First-principles data

orthorhombic Na$_{2}$MnTiF$_{8}$ (Cmmm) was studied in r2SCAN+U, where its formation energy equals -3.3 eV/atom.
Within r2SCAN, monoclinic Sc$_{8}$IrZn$_{2}$ (C2/m) is found to have a formation energy of -0.4 eV/atom.
Within r2SCAN, tetragonal Nb$_{2}$VSn (P4$_{2}$/mmc) is found to have a formation energy of -0.2 eV/atom.
Within r2SCAN+rVV10, rhombohedral K$_{4}$CeTb$_{3}$S$_{8}$ (R-3m) is found to have a formation energy of -2.2 eV/atom.
Within PBEsol, tetragonal LaSc$_{2}$Si$_{3}$ (P4/mmm) is found to have a formation energy of -0.6 eV/atom.
Within r2SCAN+rVV10, Bi3TeBr7 (P3m1) is found to have a formation energy of -0.7 eV/atom.
tetragonal Ba$_{2}$Sr$_{2}$InGa$_{3}$Al$_{4}$ (I4mm) was studied in PET-OMat-S (machine-learned potential), where its formation energy equals -0.4 eV/atom.
monoclinic Sc$_{8}$NiSn$_{2}$ (C2/m) was studied in r2SCAN, where its formation energy equals -0.4 eV/atom.
rhombohedral CdHfO$_{3}$ (R-3) was studied in r2SCAN+rVV10, where its formation energy equals -2.8 eV/atom.
In4O3 (I4/mmm) was studied in r2SCAN, where its formation energy equals -0.8 eV/atom.
BaSrCa2Ag2 (Amm2) (1 + 1 superlattice) was studied in r2SCAN, where its formation energy equals -0.1 eV/atom.
tetragonal Sn$_{2}$Ge$_{2}$SSe$_{3}$ (I4/mmm) was studied in r2SCAN, where its formation energy equals -0.2 eV/atom.
tetragonal Sr$_{3}$Fe$_{2}$O$_{4}$Cl$_{2}$ (I4/mmm) was studied in r2SCAN+U, where its formation energy equals -2.5 eV/atom.
Within N12, orthorhombic CaLaCo$_{2}$Si$_{4}$ (Amm2) is found to have a formation energy of -0.8 eV/atom.
tetragonal LaRhGa$_{6}$ (P4/mmm) was studied in r2SCAN, where its formation energy equals -0.6 eV/atom.
Within PBEsol, TiFe2CoNi (P4mm) is found to have a formation energy of 0.0 eV/atom.
tetragonal Ag$_{2}$InAlSe$_{4}$ (I-4) was studied in PET-MAD-S 1.6 (machine-learned potential), where its formation energy equals -0.6 eV/atom.
Within LDA, covellite CuS (P63/mmc) is found to have a formation energy of -0.3 eV/atom. In experiments on CuS (P63/mmc), the formation enthalpy is -53.1 kJ/mol (298 K).
tetragonal SrPdIn$_{2}$Si (I4mm) was studied in r2SCAN, where its formation energy equals -0.6 eV/atom.
rhombohedral SrAu$_{8}$Bi$_{3}$ (R3m) was studied in r2SCAN, where its formation energy equals -0.2 eV/atom.
Within r2SCAN, Mg2Ga6Sn (Imm2) is found to have a formation energy of 0.0 eV/atom.
triclinic La$_{12}$Sn$_{5}$S$_{28}$ (P1) was studied in r2SCAN+rVV10, where its formation energy equals -1.9 eV/atom.
Hf2Pd3Zn (P4mm) was studied in r2SCAN, where its formation energy equals -0.7 eV/atom.
monoclinic HfTi$_{3}$Co$_{2}$Au$_{2}$ (Cm) was studied in r2SCAN, where its formation energy equals -0.3 eV/atom.
Within RPBE, CaTe2O5 (P21/c) is found to have a formation energy of -1.5 eV/atom.
Within vdW-DF2, orthorhombic Sr$_{2}$SnSe$_{5}$ (P2$_{1}$2$_{1}$2) is found to have a formation energy of -1.2 eV/atom.
Within r2SCAN+rVV10, Cs2KScSb2 (Ibam) is found to have a formation energy of -0.8 eV/atom.
Ba8EuB6N12 (Pm-3m) was studied in r2SCAN, where its formation energy equals -1.2 eV/atom.
Within r2SCAN, corrected for spin-orbit coupling, CsCl-type HfCo is found to have a formation energy of -0.4 eV/atom. In the lab, it shows a formation enthalpy of -85.6 kJ/mol, or -0.4436 eV/atom (298 K, direct synthesis calorimetry).
Within r2SCAN, orthorhombic HfCoAs (Pnma) is found to have a formation energy of -0.8 eV/atom.
Within PBEsol, tetragonal Hf$_{3}$Pd (P4/mmm) is found to have a formation energy of -0.4 eV/atom.
Within rev-vdW-DF2, triclinic CuWO$_{4}$ is found to have a formation energy of -1.7 eV/atom. Measurements on it find a formation enthalpy of -1.9088 eV/atom (298 K).